ZnMn2O4 (I41/a) | GGA-PBE | density 5.20 g/cm³ | cohesive energy 4.65 eV/atom [expt.: ZnMn2O4 (hetaerolite, I41/amd): density = 5.23 g/cm³ (calculated from X-ray cell)]
PtCaSi3 (#107) | PBEsol with the coupling to phonons | Sommerfeld coefficient γ 4.91 mJ/(mol K²)
BAl2As3 (#156) | GGA-PBEsol | elastic constant C33 193.1 GPa | elastic constant C44 40.09 GPa | Poisson's ratio (Hill average) 0.260 | Vickers hardness (empirical estimate) 7.083 GPa | longitudinal speed of sound in a polycrystal 5.985 km/s | transverse speed of sound in a polycrystal 3.407 km/s
AgMo3 (#65) | r²SCAN | volume 16.0 Å³ per atom
AlRuTi (#107) | GGA-PBE | volume 14.9 Å³ per atom
GaNiCo2 (#123) | r²SCAN | formation energy -0.11 eV per atom
Au2AgLuO4 (#2) | vdW-DF3-opt2 | net magnetic moment 0.00 μB per atom
CsNaS (P4/nmm) | HSE06 with spin-orbit coupling | excess of the least direct gap over the band gap with spin-orbit coupling in HSE06 0.11 eV
CuRhTa2 (#139) | GGA-PBEsol | resistivity times mean free path, ρλ (mean over directions) 7.280 10⁻¹⁶ Ω m² | resistivity times mean free path, ρλ (in the basal plane) 7.072 10⁻¹⁶ Ω m² | resistivity times mean free path, ρλ (along c) 7.736 10⁻¹⁶ Ω m² | Poisson's ratio (Hill average) 0.384
PbCa2S3 (#164) | r²SCAN | net magnetic moment 0.00 μB per atom
MoBiN3 (#99), 2D sheet, 1 layer | DFT-LDA | cleavage energy 2.48 J/m²
Pd3Se5Cl (#2) | r2SCAN+rVV10 | density 6.29 g/cm³ | energy above competing phases 27 meV/atom | cohesive energy 3.50 eV/atom
Ag6SrO8 (#12) | r²SCAN | net magnetic moment 0.00 μB per atom
pyrite-type MgTe2 (#205) | GGA-PBEsol | lowest optical phonon at the zone centre (negative if imaginary) 52.87 cm⁻¹ | mean lattice thermal conductivity at 300 K 3.159 W/(m K) | mean lattice thermal conductivity at 300 K with a single isotope of each element 3.379 W/(m K)
rock salt ScAs | GGA-PBEsol | resistivity at 300 K 14.1 μΩ cm [expt.: resistivity = 219 μΩ cm (powder, 300 K, four-lead)]
Re2Mo2WS10 (#8), 2D sheet, 1 layer | PBE+D3(BJ) | cleavage energy 0.52 J/m²
Janus SnSSe (#156), +1% biaxial strain in the (0001) plane | PBE+D3(BJ) | calculated smallest direct gap 0.973 eV
hcp Mg | GGA-PBEsol | bulk modulus 38 GPa [expt.: bulk modulus = 36.9 GPa (hexagonal, single crystal, 0 K, Reuss value from single-crystal elastic constants)]
TiV2Ni4Pt3 (C2/m) | r²SCAN | density 12.47 g/cm³ | cohesive energy 5.45 eV/atom | states at Fermi level 0.63 per eV per atom
NaIrS2 (P-3m1) | r²SCAN | electronic permittivity 8.51
UPdBa2O6 (#12) | r2SCAN+rVV10 | bulk modulus 98 GPa
La2CoGaO6 (R-3), no spin | r2SCAN+U | density 7.34 g/cm³
FeMnLiO4 (#9) | r2SCAN+U | net magnetic moment 0.29 μB per atom
Pb2Li (#141) | r²SCAN | density 8.77 g/cm³ | energy above competing phases 32 meV/atom | cohesive energy 2.59 eV/atom | states at Fermi level 0.45 per eV per atom